r²SCAN+rVV10 predicts that MoPNSe3 [Pm] has a volume per atom of 21.3 A^3/atom. r²SCAN gives RhNi5MnTa [Pmmm] (+0.8% uniaxial strain along [010]) a lattice parameter a of 3.642 Å, a length of lattice vector b of 5.177 Å, a unit-cell parameter c of 5.164 Å, a density ρ of 10.78 g/cc, a mean nearest-neighbor separation of 2.544 Å and a minimum first-shell distance around Mn of 2.577 Å. r²SCAN+U gives In2MnNiO6 [P21/c] a root-mean-square displacement of Ni along one axis at 0 K of 0.037 Å, a root-mean-square displacement of Mn along one axis at 0 K of 0.034 Å, a root-mean-square displacement of In along one axis at 0 K of 0.034 Å and a root-mean-square displacement of O along one axis at 0 K of 0.054 Å. r²SCAN predicts that GaHgLa [P63mc] has a net spin moment of 0.00 Bohr magnetons per atom. r²SCAN predicts that BaNiIn [C2/m] has an electronic density of states at the Fermi level N(EF) of 0.58 per eV per atom. r²SCAN gives the (01-1) facet of Mo4Bi7YO24 [P1] a surface formation energy of 0.58 J m-2. SevenNet-0 (machine-learned potential) gives BiSr2F2 [I4/mmm] a polycrystalline shear modulus in the Voigt-Reuss-Hill approximation of 16.93 GPa, an E_Hill of 44.58 GPa, a C11 of 64.66 GPa, a C12 of 38.16 GPa, a C13 of 28.08 GPa and a C33 of 52.16 GPa. r²SCAN50 gives a neutral Zn-on-Cd antisite (Zn_Cd) in ordered Cd0.25Zn0.75Te [P1] (32-atom cell) a calculated largest spacing between adjacent energy levels near the Fermi level of 4.508 eV and a calculated energy of the lowest unoccupied state relative to the highest occupied state of 4.508 eV. r²SCAN+rVV10 predicts that NpY3K4S8 [R-3m] has an E above hull of 2 meV/atom, an atomization energy per atom of 5.03 eV per atom, a density ρ of 3.67 g/cc and a SOC-corrected formation energy of -2.121 eV per atom. r²SCAN predicts that LaRhB2O6 [R-3] has a Raman shift Δν̃ of the most intense peak of 647 cm⁻¹, a percent of the area under the Raman spectrum due to the strongest band of 40, a Raman efficiency (strongest line) of 310 ×10⁻⁹ per cm per sr, a Raman efficiency summed over all modes of 760 ×10⁻⁹ per cm per sr and an average electronic permittivity εel of 4.35. r²SCAN predicts that Fe6ZrGe6 [Immm] has a volume per atom of 13.9 A^3/atom. In the lab, Fe6ZrGe6 (P6/mmm) shows a volume of 13.59 Å³/atom (diffraction). r²SCAN+rVV10 predicts that C6H6LiNO4 [P21/c] has a me* of 3.80 m0. DFT-LDA gives MgGeN2 [I-42d] a me* of 0.25 m0. r²SCAN gives ZrPdSr2O6 [P21/c] an effective electron mass along c* of 0.39 m0, a me* along a of 0.56 m0 and an effective mass of electrons along the crystallographic b axis of 0.57 m0. r²SCAN+U predicts that Cu2CoO3 [Pmmn] (at 600 K) has a lattice heat conductivity of 6.5 W m⁻¹ K⁻¹, a κL (isotopically pure) of 6.6 W m⁻¹ K⁻¹, a lattice thermal conductivity at a grain size of 100 nm of 4.5 W m⁻¹ K⁻¹, a lattice heat diffusivity of 1.7 mm²/s, a ρc_v of 3.87 MJ/(m³ K) and a specific-heat-weighted anharmonic phonon linewidth in percent of frequency of 4.1. r²SCAN and HSE06 gives Ba7Nb3O15 [P1] (remark: signs depend on the cell's orientation) a piezoelectric stress coefficient e11 of 0.15 C/m², a piezoelectric stress coefficient e12 of -0.04 C/m², a piezoelectric stress coefficient e13 of 0.02 C/m², a piezoelectric stress coefficient e14 of 0.02 C/m², a piezoelectric stress coefficient e15 of 0.03 C/m² and a piezoelectric stress coefficient e16 of -0.01 C/m². r²SCAN+U predicts that FeMnBiSrO6 [R3] (at 300 K) has a cutoff frequency for 50% of the phonon heat transport in 100 nm grains of 59 cm⁻¹ and a cutoff frequency for 90% of the phonon heat transport in 100 nm grains of 269 cm⁻¹. PBEsol+SOC gives PdAu2Zn2 [R-3m] an Eliashberg coupling constant λ of 0.28, a Σλ_ν/λ for the three lowest phonon branches (ν = 1–3) of 55 %, a Tc of 0.00 K, an anisotropic Tc of 0.00 K, an electronic specific heat coefficient γ including electron-phonon enhancement of 3.1 mJ/(K² mol of formula units) and a spin-summed density of states at the Fermi energy of 0.21 per eV per atom. r²SCAN+rVV10, averaged at 300 K predicts that Zn2SiO4 phase II has a mean hole effective mass mh* of 5.09 m0. revTPSS gives filled skutterudite Fe4CaSb12 a net spin moment of 0.11 Bohr magnetons per atom. r²SCAN+rVV10 gives Rb2AgPS4 [P-1] a Vzz at the Ag nucleus of 11.5 ×10²¹ V/m², an asymmetry parameter of the electric field gradient at Ag of 0.35, a Vzz at the P nucleus of -1.12 ×10²¹ V/m² and an asymmetry parameter of the electric field gradient at P of 0.61. r²SCAN predicts that La2CrPd3As4 [P-4m2] has a G of 35.4 GPa, a Young modulus of 95.7 GPa, a Poisson's ratio σ of 0.35, a density ρ of 7.93 g/cc, a bulk modulus (K) of 107 GPa and an AU of 0.28. r²SCAN gives Hg2LiRb3F9 [P-3m1] a NN Li–F separation of 2.06 Å, a NN Hg–F separation of 2.19 Å and a NN Rb–F separation of 3.01 Å. r²SCAN+rVV10 gives Cd13Mg4Sr7As16 [P-3m1] a net spin moment of 0.00 Bohr magnetons per atom. r²SCAN predicts that ScLiOS [P21/c] has a calculated bandgap energy of 3.08 eV. r²SCAN predicts that Au3SbS3 [R3c] has a root-mean-square displacement of Au along one axis at 0 K of 0.042 Å, a root-mean-square displacement of Sb along one axis at 0 K of 0.042 Å and a root-mean-square displacement of S along one axis at 0 K of 0.052 Å. r²SCAN predicts that K3SnHF8 [C2/c] has an E above hull of 0.0 meV/atom, an atomization energy per atom of 3.99 eV per atom, a density ρ of 3.09 g/cc and a SOC-corrected formation energy of -2.821 eV per atom. r²SCAN+rVV10 with HSE06 band edges predicts that a H interstitial (H_i) in 3R-WSe2 [R3m] has a 0–0 transition energy for hole capture starting from charge state 0 of 1.12 eV, a Franck–Condon shift for hole capture at charge 0 of 0.09 eV, an average phonon energy for hole capture in charge state 0 of 27 meV, a lower limit of the Huang-Rhys parameter for hole capture at q = 0 of 3.4, a classical nonradiative hole-trapping barrier (defect charge 0 before capture) of 2.85 eV and a peak photon energy emitted if hole capture by the 0 charge state is radiative of 1.02 eV. r²SCAN gives Er2MoO5 [P4/m] a bulk modulus of 171 GPa. r²SCAN predicts that Ni6MnSb [P-6m2] has a magnetic moment on the manganese atom of 3.79 μB. vdW-DF2 gives MnP-type CoP a bulk modulus of 130 GPa. r²SCAN predicts that Ga2In3P4As [Imm2] (-0.5% biaxial strain in the (001) plane) has a lowest zone-center optical phonon frequency (negative if imaginary) of 52.33 cm⁻¹.